First-principles data

When unstrained Ti3Au (Pm-3m) is measured, the volume is 17.83 Å³/atom (diffraction). When Ti3Au in P4/mmm (+2% biaxial strain parallel to (001)) is calculated with hybrid DFT (HSE06), the V/N is 17 Å³/atom.
We ran PET-MAD-S 1.6 (machine-learned potential) on Ag4Au5Zn in P2/m ([100] axis strained uniaxially by +0.5%) and found that its V/N is 17 Å³/atom.